Computed values

crystal  space group  case  experiment  functional  remark  result
Sc1 Zn4  I4/mmm  -  -  r2SCAN meta-GGA  -  Re(ε) at 633 nm -5.4; ε_2 at 633 nm 11
Cs2HgZn2Cl6  P-1  -  -  r²SCAN+rVV10  -  nearest-neighbour bond length d(Zn–Cl) 2.21 Å; nearest-neighbour bond length d(Cs–Cl) 3.44 Å; nearest-neighbour bond length d(Hg–Cl) 3.48 Å
MgSiO3  Ibam  -  MgSiO3 (enstatite): refractive index = 1.65 (approximate average index)  G0W0+BSE  -  binding energy E_b of the lowest-energy direct exciton 1.188 eV; spectral position of the lowest-energy bright exciton 6.733 eV; refractive index n at 589 nm with electron-hole interaction 1.528
AgAlSi3O8  P-1  -  -  r2SCAN meta-GGA  -  static dielectric constant 6
Ag1 As1 Ca1 O4  Cmcm  -  -  GW (G0W0@r²SCAN)  -  QP weight at the VBM 0.78; quasiparticle weight at the conduction band minimum 0.84
Pt1 Rh2 W1  Ama2  -  -  r2SCAN meta-GGA  -  reflectivity (450 nm) 65 %; reflectivity (550 nm) 62 %; reflectivity (633 nm) 61 %; reflectivity (650 nm) 61 %
Pt2 Sc1 Y1 (1 1 0) surface  Fm-3m  7.1 Å thin film  -  DFT (PBEsol)  -  workfunction 3.6 eV
Ge1 La1 Ni2 P1  I4mm  -  -  r2SCAN meta-GGA  -  interband ε_2 averaged over 800–2500 nm 22
S3 Sn2  P21/m  -  -  r²SCAN + SOC  The undoped crystal's own electrons and holes change the coefficient by 10 μV/K or more up to 10¹⁸ per cm³ at 600 K and up to 10¹⁹ at 900 K, and the second set's often at heavier doping and lower temperature too. Those values, of which some even have their sign reversed, hang on the gap, and on giving electrons and holes the same relaxation time. r2SCAN usually makes a gap too narrow. HSE06 gives these bands a gap of 0.95 eV  undoped Seebeck coefficient along the best-conducting direction at 600 K 298 uV/K; undoped Seebeck coefficient along the best-conducting direction at 900 K 144 uV/K; 300 K undoped thermopower along the axis of second-highest σ -244 uV/K; 600 K undoped thermopower along the axis of second-highest σ -162 uV/K; 900 K undoped thermopower along the axis of second-highest σ -144 uV/K
Li5 Pd4 Pt1  P4/m  -  -  r2SCAN meta-GGA  -  total magnetic moment per atom 0.0 μ_B/atom
SnSi2O6  Ima2  -  -  r2SCAN meta-GGA  -  cell volume per atom 15 Å³ per atom
orthorhombic TiNiSi  -  +2% [100] uniaxial strain, lateral dimensions fixed  -  CHGNet 0.3.0 (machine-learned potential)  -  E_strain 2.636 meV per atom; uniaxial stress (+ tensile, − compressive) 3.162 GPa
Cd4 S1 Se2 Te1  I-42m  Cd vacancy (V_Cd), in the growth environment that most promotes this defect  -  r²SCAN+rVV10 with HSE06 band edges  -  E_f(q = +4, E_F = E_VBM) 2.28 eV; E_f(q = +3, E_F = E_VBM) 1.76 eV; E_f(q = +2, E_F = E_VBM) 1.54 eV; E_f(q = +1, E_F = E_VBM) 2.35 eV; E_f(q = 0, E_F = E_VBM) 2.19 eV; E_f(q = -1, E_F = E_VBM) 2.72 eV
CaAu3AlSn  C2/c  -  -  r2SCAN meta-GGA  -  interband contribution to ε_2 at 0.5 eV 86; interband contribution to ε_2 at 0.75 eV 77; interband contribution to ε_2 at 1 eV 61; interband contribution to ε_2 at 1.25 eV 45; interband contribution to ε_2 at 1.5 eV 35; interband contribution to ε_2 at 2 eV 20
CsCl-type LiPd  Pm-3m  (111) plane strained biaxially by +2%  unstrained LiPd (Pm-3m): a = 2.986 Å (diffraction)  r2SCAN meta-GGA  -  lattice constant a 2.987 Å; crystallographic density D_x 7.070 g cm⁻³; mean distance to the closest neighbouring atom 2.530 Å; shortest bond length from Pd to its first coordination sphere 2.530 Å; longest center-to-vertex distance in the Pd coordination polyhedron 2.605 Å; ε_⊥ (normal to the (111) plane) -1.322 %
Cs4BaSr3Sb3AsO12  P3  -  -  r2SCAN meta-GGA  -  bulk modulus B_0 33 GPa
B3 C1 La2  Imm2  -  -  DFT (PBEsol)  -  lowest ω_opt(Γ) (< 0 if imaginary) 98.27 cm⁻¹
As2 Cs1 Rb1 Sr2  P4mm  -  -  r²SCAN+rVV10  -  E_hull 16 meV per atom; atomisation energy per atom 2.93 eV atom⁻¹; crystallographic density D_x 3.79 g cm⁻³
In2SnSe3  P21/m  -  -  HSE06 hybrid DFT  -  calculated minimum direct band gap 0.90 eV; calculated E_g (with SOC) 0.79 eV; calculated minimum direct band gap with spin-orbit coupling 0.88 eV
Dy3Se4  I-43d  -  -  r2SCAN meta-GGA  -  interband contribution to ε_2 at 3 eV 2.4; interband contribution to ε_2 at 5 eV 11
CaZnNiF6  P42nm  -  -  r²SCAN+U  -  vibrational free energy at 50 K 48 meV per atom; vibrational free energy at 100 K 46 meV per atom; vibrational free energy at 200 K 34 meV per atom; vibrational free energy at 298 K 13 meV per atom; vibrational free energy at 600 K -91 meV per atom; vibrational free energy at 1000 K -287 meV per atom
Al3 Pt4 Sr2  Cmce  -  -  r2SCAN meta-GGA  -  volume-specific absorption cross-section σ_abs/V of a small sphere in H₂O (400–700 nm) 22 μm²/μm³; volume-specific absorption cross-section σ_abs/V of a small sphere in H₂O (700–1350 nm) 5.2 μm²/μm³
Co3 O8 Yb2  C2  -  -  HSE06 hybrid DFT  -  maximum absolute local magnetic moment on Yb (atomic-sphere integration) 0.99 μB; maximum absolute local magnetic moment on Co (atomic-sphere integration) 0.94 μB
MnH2P3O10·2H2O  P2/c  -  -  r²SCAN+U+rVV10  -  mean Bader effective charge Q_B of Mn 1.98 e; mean Bader effective charge Q_B of H 0.66 e; mean Bader effective charge Q_B of P 3.89 e; mean Bader effective charge Q_B of O -1.47 e